Calculated properties

Within r²SCAN+rVV10, CdS(101̄0) (P6₃mc) grown on KN₃(100) (I4/mcm) is found to have an ideal work of separation (W_sep) of 0.337 J m⁻², a minimum distance across the interface d_min of 2.40 angstrom and a potential step due to the interface dipole of 1.21 eV.
Within r²SCAN+rVV10, CaNd₂Te₄ [I4̄2d, no. 122] is found to have a crystallographic density D_x of 6.44 g/cm^3 and an E_compound − E_competing phases of 33 meV atom⁻¹.
Co₄ZrTiSi₄ [P4/mmm, no. 123] (1/1 superlattice) was studied in r²SCAN, where its crystallographic density D_x equals 6.254 g/cm^3, its average nearest-neighbor distance ⟨d_NN⟩ equals 2.338 angstrom, its lattice parameter along the a axis equals 3.677 angstrom, its c-axis length equals 9.569 angstrom, its mean bond length at the Zr site for 16-fold coordination equals 2.947 angstrom and its mean bond length at the Ti site for 16-fold coordination equals 2.917 angstrom.
Within r²SCAN, Hf3PdAu2Al3 [P-62m] is found to have a 3p-projected electron count per Al site in the occupied bands of 2.5 and an Al 3p-band center vs. E_F (occupied states) of -3.39 eV.
Within r²SCAN, MgTi2Pd8 [C2/m] is found to have a 3d-projected electron count per Ti site in the occupied bands of 2.7, a Ti 3d-band center vs. E_F (occupied states) of -2.64 eV, a 4d-projected electron count per Pd site in the occupied bands of 9.3 and a Pd 4d-band center vs. E_F (occupied states) of -3.17 eV.
Within PBE+D3, H-phase Ti₂CS is found to have a P-wave velocity of 9.01 km s⁻¹, a transverse sound velocity v_t of 5.52 km s⁻¹ and a T_Debye of 789 K. As measured, Ti2CS (P63/mmc) has a longitudinal speed of sound of 8.2 km/s (hexagonal 211 MAX phase, ceramic, 300 K, ultrasonic echo-pulse), a transverse speed of sound of 5200 m/s (polycrystal) and a Debye temperature of 745 K (hexagonal 211 MAX phase, ceramic, 300 K, from elastic constants, ultrasonic time-of-flight).
Within LDA, CO₂-I (remark: doubtful: it includes the strain energy of another functional's geometry) is found to have a ΔE (vs. P42/mnm phase) of -5.02 meV atom⁻¹.
Within r²SCAN, In₂Ga₃ [R3̄m, no. 166] is found to have a plasma frequency of 9.40 eV, an RMS Fermi velocity of 14.5 ×10⁵ m/s, a ρ_0λ product of 8.30 ×10⁻¹⁶ Ω m², a lowest free-carrier plasma energy of 8.15 eV, a max. plasma freq. of 9.97 eV and a resistivity scaling figure of merit ρλ for the best axis of 7.33 ×10⁻¹⁶ Ω m².
Within r²SCAN+rVV10 with HSE06 band edges, AgCoO₂(101̄0) (P6₃/mmc) covered by Sr₂TiO₄(110) (I4/mmm) is found to have a valence band discontinuity ΔE_v (positive if higher in Sr₂TiO₄) of -0.54 eV and a conduction band discontinuity ΔE_c (positive if higher in Sr₂TiO₄) of 0.20 eV.
Ca₃Pt₄In₇ [C2/m, no. 12] was studied in r²SCAN, where its calculated energy band gap equals 0.00 eV.
AuTeI [P2₁/c, no. 14] was studied in RPBE (remark: it relaxed far from the starting structure), where its ΔE_f equals -0.17 eV atom⁻¹.
Within r²SCAN, La₆AuSn₂ [P6̄2m, no. 189] is found to have an EFG tensor eigenvalue V_zz for Sn of 3.91 ×10²¹ V/m² and a η_Q(Sn) of 0.00.